Experiment gives BaTeO3 (P21/m) a volume of 18.76 Å³/atom (diffraction). We ran r²SCAN+D3 on barium tellurite (P2$_{1}$/m) and found that its mean atomic volume is 18.4 Å^3/atom.
When Ca$_{2}$Mg$_{4}$AsBi$_{3}$ (P3m1) is calculated with r2SCAN, the unit-cell edge length a is 4.648 angstrom and the lattice constant c is 15.12 angstrom.
When LaAu (Cmcm) is calculated with r2SCAN, the plasma energy ħω_p (r2SCAN) is 4.11 eV, the r2SCAN resistivity of a square wire of width 8 nm at 300 K is 35.7 micro-ohm cm, the electrical resistivity due to phonon scattering at 77 K, calculated with Ziman's formula and the r2SCAN functional is 5.31 micro-ohm cm, the temperature coefficient of resistivity (TCR) due to electron-phonon scattering at 300 K, calculated with r2SCAN is 0.34 % per K, the Drude mean free time of electrons at 300 K from the r2SCAN functional is 12.0 fs and the ratio of the resistivity along the least conductive direction to that along the most conductive is 1.21.
When Ba$_{2}$Br$_{4}$·H$_{2}$O (Pmm2) is calculated with DD-r²SCANH with spin-orbit coupling, the E$_{g}$^dir − E$_{g}$ (DD-r2SCANH) is 0.00 eV.
As measured, AgAlSe2 (I-42d) has a band gap of 2.7 eV (powder, diffuse reflectance). We ran HSE06@PBE on chalcopyrite silver aluminum selenide and found that its calculated electronic band gap is 2.20 eV.
We ran PBEsol on TaWO$_{4}$(100) (Cmmm) (t$_{film}$ = 10.5 Å) and found that its mean NN distance is 1.970 angstrom, its vertical distance between the film's topmost and bottommost nuclei is 9.816 angstrom and its smallest interatomic separation is 1.872 angstrom.
We ran r2SCAN on KSb(PO$_{4}$)$_{2}$ (C2/m) and found that its calculated E$_{g}$^dir is 3.92 eV.
When ScRe$_{2}$BC (Cmcm) is calculated with r2SCAN, the energy relative to competing phases is 40 meV atom⁻¹ and the Fermi-level density of states is 0.31 per eV per atom.